Measured properties

| composition | unit cell volume, measured |
|---|---|
| LiCoF4 (P21/c, Z = 2, diffraction) | 127.4 Å³, or 10.61 Å³ per atom |
| CuNi3N (Pm-3m, Z = 1, polycrystal) | 52.4 Å³, or 10.48 Å³ per atom |
| C8H3ClN2 (P21/c, 56 atoms per cell, 296 K, diffraction) | 654.5 Å³, or 11.69 Å³ per atom |
| Mg2Gd (Cu2Mg type, Fd-3m, Z = 8) | 630.8 Å³, or 26.28 Å³ per atom |
| CrAsRh (P-62m, Z = 3, diffraction) | 131.2 Å³, or 14.58 Å³ per atom |
| YBa2Cu3O6 (tetragonal, P4/mmm, Z = 1, 5 K) | 175.2 Å³, or 14.60 Å³ per atom |
| PdCoO2 (3R delafossite, R-3m, hexagonal axes, 12 atoms per cell, 300 K) | 123 Å³, or 10.25 Å³ per atom |
| GaPH12C3 (P21/m, 34 atoms per cell, 150 K, diffraction) | 350.9 Å³, or 10.32 Å³ per atom |
| ZnSc2S4 (spinel, Fd-3m, Z = 8) | 1152 Å³, or 20.57 Å³ per atom |
| Cd2BiVO6 (Cmc21, 40 atoms per cell, single crystal, 293 K, single-crystal X-ray diffraction) | 561.2 Å³, or 14.03 Å³ per atom |
| C6H14O9 (C2/c, Z = 4, 100 K, diffraction) | 954.1 Å³, or 8.22 Å³ per atom |
| NdRh3B (cubic perovskite, Pm-3m, Z = 1, powder XRD) | 74.41 Å³, or 14.88 Å³ per atom |
| LuHg (Pm-3m, 2 atoms per cell, diffraction) | 46.93 Å³, or 23.46 Å³ per atom |
| NbFeSb (half-Heusler, F-43m, Z = 4) | 210.6 Å³, or 17.55 Å³ per atom |
| LiAlGe (F-43m, 12 atoms per cell, 293 K, diffraction) | 213.7 Å³, or 17.81 Å³ per atom |
| NiFe2O4 (spinel, Fd-3m, 56 atoms per cell, 298 K) | 580.1 Å³, or 10.36 Å³ per atom |